DFT results

According to r²SCAN0, Li2Ca2NdYF12 (C2) (remark: 4f moments left out) has a magnetic moment of 0.00 μB/atom.
According to r²SCAN+U, BaZnCrF7 (P21/c) has a magnetic moment of 0.30 μB/atom.
According to r²SCAN+D4, TmOBr (P4/nmm) (remark: 4f moments left out) has a magnetic moment of 0.00 μB/atom.
At the r²SCAN level, Ra5Nb4O15 (P-3m1) shows a magnetic moment of 0.00 μB/atom.
According to r²SCAN+rVV10, Zn3O2Te (I4/mmm) has a magnetic moment of 0.00 μB/atom.
At the r²SCAN level, NaBiCu2F8 (I422) shows a magnetic moment of 0.00 μB/atom.
According to r²SCAN, AsSeS (C2/m) has a magnetic moment of 0.00 μB/atom.
Experimentally, LaMn7O12 (C2/m) has a net moment of 0.2 μB/atom (a remanent moment, at a low temperature, by magnetisation measurements, on a polycrystal). According to r²SCAN, LaMn7O12 (Im-3) has a magnetic moment of 1.40 μB/atom.
According to DFT-LDA, FeMnNi (I4mm) (on the lattice of FePdNi) has a magnetic moment of 1.97 μB/atom.
According to r²SCAN+U+rVV10, NiMn5Cl12 (C2/m) has a magnetic moment of 0.72 μB/atom.
At the HSE level, LiLuO2 (I4_1/amd) shows a magnetic moment of 0.00 μB/atom.
At the r²SCAN+U level, cubic CsMnF3 (Pm-3m) shows a magnetic moment of 0.00 μB/atom.
At the r²SCAN+rVV10 level, CsMnZr6I14 (Cmce) shows a magnetic moment of 0.00 μB/atom.
According to r²SCAN+U+rVV10, RbLiFe2Br8 (C2/m) has a magnetic moment of 0.00 μB/atom.
At the r²SCAN+U level, Y3Ti4O12 (Pnma) shows a magnetic moment of 0.00 μB/atom.
According to HSE, Mg3Ga2Se6 (R3) has a magnetic moment of 0.00 μB/atom.
According to r²SCAN+U, RbBa2Cr2F11 (I4/mmm) has a magnetic moment of 0.00 μB/atom.
At the r²SCAN level, ordered Ga0.25Al0.75N (Pm) shows a magnetic moment of 0.00 μB/atom.
At the r²SCAN level, Zr3NbZn4 (P4/mmm) shows a magnetic moment of 0.00 μB/atom.
At the r²SCAN level, Mn2W (C2/m) (remark: doubtful) shows a magnetic moment of 0.92 μB/atom.
According to r²SCAN, LaCoRu2B2 (Cmmm) has a magnetic moment of 0.00 μB/atom.
According to r²SCAN, YAgScGaO5 (P31m) has a magnetic moment of 0.00 μB/atom.
According to r²SCAN, V6Mo5Fe (Immm) has a magnetic moment of 0.04 μB/atom.
At the r²SCAN+rVV10 level, Rb2MnNp2S6 (C2/m) shows a magnetic moment of 0.00 μB/atom.
At the HSE level, the (10-10) surface of AgMnSe2 (P-3m1) (6.5 Å film) shows a magnetic moment of 1.00 μB/atom.
At the r²SCAN+U+rVV10 level, RbCoIrCl6 (C2) shows a magnetic moment of 0.33 μB/atom.
At the r²SCAN+rVV10 level, BiIrSe2 (R-3m) shows a magnetic moment of 0.00 μB/atom.
According to r²SCAN, Ac4Ge3 (I-43d) has a magnetic moment of 0.00 μB/atom.
At the PBE0 level, CsAsF4 (P21) shows a magnetic moment of 0.00 μB/atom.
According to r²SCAN, quadruple perovskite PrCu3Mn4O12 (Im-3) (remark: 4f moments left out; the magnetic order is undecided) has a magnetic moment of 0.50 μB/atom.
At the r²SCANh level, tin tungstate (SnWO4) (Ama2) shows a magnetic moment of 0.00 μB/atom.
At the BEEF-vdW level, chromium(II) chloride (CrCl2) (Pnnm) (remark: in its own antiferromagnetic order) shows a magnetic moment of 0.00 μB/atom.